DFT results

r2SCAN+rVV10 predicts that TaBr2Cl2 [#71] has a field gradient Vzz (Ta) of -16.3 ×10²¹ V/m², a field gradient's asymmetry (Ta) of 0.55, a quadrupole coupling size (Ta) of 1251 MHz, a highest NQR line (Ta) of 260 MHz, a field gradient Vzz (Cl) of 5.15 ×10²¹ V/m² and a field gradient's asymmetry (Cl) of 0.22.
In experiments on LaNbO4 (C2/c), the field gradient asymmetry is 0.44 (for La, by nuclear magnetic resonance, on a powder) and the quadrupole coupling is 36 MHz (for La, for ¹³⁹La, by nuclear magnetic resonance, on a powder). r²SCAN predicts that fergusonite lanthanum orthoniobate has a field gradient Vzz (La) of 6.83 ×10²¹ V/m², a field gradient's asymmetry (La) of 0.22, a quadrupole coupling size (La) of 34.0 MHz, a highest NQR line (La) of 7.25 MHz, a field gradient Vzz (Nb) of -10.5 ×10²¹ V/m² and a field gradient's asymmetry (Nb) of 0.25.
r2SCAN+rVV10 gives cesium copper neptunium selenide (Cs2Cu2NpSe4) [#12] a field gradient Vzz (Cs) of -9.22 ×10²¹ V/m², a field gradient's asymmetry (Cs) of 0.02, a quadrupole coupling size (Cs) of 0.765 MHz, a highest NQR line (Cs) of 0.164 MHz, a field gradient Vzz (Cu) of -1.64 ×10²¹ V/m² and a field gradient's asymmetry (Cu) of 0.50.
r²SCAN predicts that hafnium zirconium germanide (HfZr4Ge4) [#92] has a field gradient Vzz (Hf) of 6.09 ×10²¹ V/m², a field gradient's asymmetry (Hf) of 0.37, a quadrupole coupling size (Hf) of 497 MHz and a highest NQR line (Hf) of 105 MHz.
r²SCAN gives gallium chromium sulfide (GaCr5S8) [#8] a field gradient Vzz (Ga) of 1.00 ×10²¹ V/m², a field gradient's asymmetry (Ga) of 0.38, a quadrupole coupling size (Ga) of 4.15 MHz and a highest NQR line (Ga) of 2.12 MHz.
r²SCAN predicts that Li4HP5O15 [P-1] has a field gradient Vzz (H) of 1.54 ×10²¹ V/m², a field gradient's asymmetry (H) of 0.28, a quadrupole coupling size (H) of 0.106 MHz and a highest NQR line (H) of 0.087 MHz.
r²SCAN predicts that intermetallic Sc2Co3Al [#194] has a field gradient Vzz (Sc) of -0.19 ×10²¹ V/m², a field gradient's asymmetry (Sc) of 0.00, a quadrupole coupling size (Sc) of 1.00 MHz, a highest NQR line (Sc) of 0.214 MHz, a field gradient Vzz (Co) of -0.92 ×10²¹ V/m² and a field gradient's asymmetry (Co) of 0.02.
r2SCAN+U gives nickel platinum oxide (Ni2Pt3O8) [#12] a field gradient Vzz (Ni) of 1.79 ×10²¹ V/m², a field gradient's asymmetry (Ni) of 0.29, a quadrupole coupling size (Ni) of 7.02 MHz and a highest NQR line (Ni) of 3.56 MHz.
r²SCAN gives intermetallic Ba2Au3Ga4Sn [#115] a field gradient Vzz (Ba) of 3.91 ×10²¹ V/m², a field gradient's asymmetry (Ba) of 0.91, a quadrupole coupling size (Ba) of 22.3 MHz, a highest NQR line (Ba) of 12.6 MHz, a field gradient Vzz (Sn) of -17.8 ×10²¹ V/m² and a field gradient's asymmetry (Sn) of 0.00.
r²SCAN gives intermetallic NiCu [#129] a field gradient Vzz (Ni) of 0.38 ×10²¹ V/m², a field gradient's asymmetry (Ni) of 0.00, a quadrupole coupling size (Ni) of 1.47 MHz, a highest NQR line (Ni) of 0.735 MHz, a field gradient Vzz (Cu) of -0.09 ×10²¹ V/m² and a field gradient's asymmetry (Cu) of 0.00.
r2SCAN+U gives FeTi3V2(PO4)6 [#146] a field gradient Vzz (Fe) of -18.3 ×10²¹ V/m² and a field gradient's asymmetry (Fe) of 0.00.
r²SCAN predicts that Sr6Ge2N [#14] has a field gradient Vzz (Ge) of 3.50 ×10²¹ V/m², a field gradient's asymmetry (Ge) of 0.86, a quadrupole coupling size (Ge) of 16.6 MHz, a highest NQR line (Ge) of 2.59 MHz, a field gradient Vzz (N) of -0.82 ×10²¹ V/m² and a field gradient's asymmetry (N) of 0.70.
r²SCAN predicts that MgMn3Pd4 [Fmmm] has a field gradient Vzz (Mg) of -0.30 ×10²¹ V/m², a field gradient's asymmetry (Mg) of 0.45, a quadrupole coupling size (Mg) of 1.42 MHz, a highest NQR line (Mg) of 0.411 MHz, a field gradient Vzz (Pd) of 4.30 ×10²¹ V/m² and a field gradient's asymmetry (Pd) of 0.02.
r²SCAN gives intermetallic Pt2ZrGa [#194] a field gradient Vzz (Zr) of -7.43 ×10²¹ V/m², a field gradient's asymmetry (Zr) of 0.00, a quadrupole coupling size (Zr) of 31.6 MHz, a highest NQR line (Zr) of 9.49 MHz, a field gradient Vzz (Ga) of 10.9 ×10²¹ V/m² and a field gradient's asymmetry (Ga) of 0.00.
r²SCAN gives lithium gallium chloride (LiGaCl3) [#62] a field gradient Vzz (Li) of -0.029 ×10²¹ V/m², a field gradient's asymmetry (Li) of 0.27, a quadrupole coupling size (Li) of 0.028 MHz and a highest NQR line (Li) of 0.014 MHz.
r²SCAN gives intermetallic NiAu3Sn6 [#14] a field gradient Vzz (Ni) of -1.73 ×10²¹ V/m², a field gradient's asymmetry (Ni) of 0.80, a quadrupole coupling size (Ni) of 6.76 MHz and a highest NQR line (Ni) of 3.72 MHz.
r2SCAN+rVV10 gives La2GeSe [#123] a field gradient Vzz (Ge) of -1.54 ×10²¹ V/m², a field gradient's asymmetry (Ge) of 0.00, a quadrupole coupling size (Ge) of 7.30 MHz, a highest NQR line (Ge) of 1.22 MHz, a field gradient Vzz (Se) of -3.12 ×10²¹ V/m² and a field gradient's asymmetry (Se) of 0.00.
r2SCAN+U predicts that thallium manganese chromium oxide (TlMnCr2O8) [#12] has a field gradient Vzz (Tl) of -11.1 ×10²¹ V/m², a field gradient's asymmetry (Tl) of 0.07, a field gradient Vzz (Mn) of -3.47 ×10²¹ V/m², a field gradient's asymmetry (Mn) of 0.03, a quadrupole coupling size (Mn) of 27.7 MHz and a highest NQR line (Mn) of 8.30 MHz.
r²SCAN gives intermetallic Pa2AgAl3 [#194] a field gradient Vzz (Ag) of 3.04 ×10²¹ V/m², a field gradient's asymmetry (Ag) of 0.03, a field gradient Vzz (Al) of 1.85 ×10²¹ V/m², a field gradient's asymmetry (Al) of 0.06, a quadrupole coupling size (Al) of 6.56 MHz and a highest NQR line (Al) of 1.97 MHz.
r²SCAN predicts that intermetallic La3Mg3Pd2Pt [#189] has a field gradient Vzz (La) of 3.40 ×10²¹ V/m², a field gradient's asymmetry (La) of 0.10, a quadrupole coupling size (La) of 16.9 MHz, a highest NQR line (La) of 3.62 MHz, a field gradient Vzz (Mg) of 0.91 ×10²¹ V/m² and a field gradient's asymmetry (Mg) of 0.16.
r²SCAN gives intermetallic Sr2CaPt2 [#71] a field gradient Vzz (Sr) of 2.30 ×10²¹ V/m², a field gradient's asymmetry (Sr) of 0.45, a quadrupole coupling size (Sr) of 17.0 MHz, a highest NQR line (Sr) of 2.78 MHz, a field gradient Vzz (Ca) of 6.06 ×10²¹ V/m² and a field gradient's asymmetry (Ca) of 0.43.
r²SCAN predicts that BaMgAu4Zn2 [R-3m] has a field gradient Vzz (Ba) of -9.50 ×10²¹ V/m², a field gradient's asymmetry (Ba) of 0.00, a quadrupole coupling size (Ba) of 54.2 MHz, a highest NQR line (Ba) of 27.1 MHz, a field gradient Vzz (Mg) of 0.03 ×10²¹ V/m² and a field gradient Vzz (Zn) of 4.96 ×10²¹ V/m².
r2SCAN+rVV10 predicts that TlScI4 [C2/m] has a field gradient Vzz (Tl) of -8.84 ×10²¹ V/m², a field gradient's asymmetry (Tl) of 0.43, a field gradient Vzz (Sc) of -2.72 ×10²¹ V/m², a field gradient's asymmetry (Sc) of 0.15, a quadrupole coupling size (Sc) of 14.5 MHz and a highest NQR line (Sc) of 3.10 MHz.
r2SCAN+U predicts that Cr2WF8 [P-1] has a field gradient Vzz (Cr) of -7.22 ×10²¹ V/m², a field gradient's asymmetry (Cr) of 0.83, a quadrupole coupling size (Cr) of 26.2 MHz, a highest NQR line (Cr) of 14.5 MHz, a field gradient Vzz (W) of 24.3 ×10²¹ V/m² and a field gradient's asymmetry (W) of 0.15.
r2SCAN+rVV10 gives lithium silver yttrium chloride (LiAgYCl5) [#15] a field gradient Vzz (Y) of 1.94 ×10²¹ V/m² and a field gradient's asymmetry (Y) of 0.77.
r2SCAN+rVV10 gives silver gallium iodide (AgGaI4) [#82] a field gradient Vzz (I) of 52.9 ×10²¹ V/m², a field gradient's asymmetry (I) of 0.59, a quadrupole coupling size (I) of 880 MHz and a highest NQR line (I) of 249 MHz.
r²SCAN predicts that intermetallic Ti3Ni12Zn [#123] has a field gradient Vzz (Zn) of 0.25 ×10²¹ V/m², a field gradient's asymmetry (Zn) of 0.00, a quadrupole coupling size (Zn) of 0.746 MHz and a highest NQR line (Zn) of 0.224 MHz.
r²SCAN predicts that BaYBS4 [#11] has a field gradient Vzz (Ba) of 7.29 ×10²¹ V/m², a field gradient's asymmetry (Ba) of 0.16, a quadrupole coupling size (Ba) of 41.6 MHz, a highest NQR line (Ba) of 20.9 MHz, a field gradient Vzz (Y) of -5.93 ×10²¹ V/m² and a field gradient's asymmetry (Y) of 1.
r2SCAN+U gives potassium barium uranium bromide (KBaUBr6) [#163] a field gradient Vzz (K) of 0.43 ×10²¹ V/m², a field gradient's asymmetry (K) of 0.00, a quadrupole coupling size (K) of 0.627 MHz, a highest NQR line (K) of 0.314 MHz, a field gradient Vzz (Ba) of 4.54 ×10²¹ V/m² and a field gradient's asymmetry (Ba) of 0.00.
r²SCAN predicts that intermetallic Ni15AlSn4 [#123] has a field gradient Vzz (Al) of 0.02 ×10²¹ V/m².
r2SCAN+U+rVV10 predicts that Cs2VI2Br4 [#139] has a field gradient Vzz (Cs) of 2.08 ×10²¹ V/m², a field gradient's asymmetry (Cs) of 0.54, a quadrupole coupling size (Cs) of 0.173 MHz, a highest NQR line (Cs) of 0.036 MHz, a field gradient Vzz (V) of 7.87 ×10²¹ V/m² and a field gradient's asymmetry (V) of 0.16.
r²SCAN predicts that intermetallic Y2RhIn3 [#25] has a field gradient Vzz (Rh) of 11.0 ×10²¹ V/m² and a field gradient's asymmetry (Rh) of 0.40.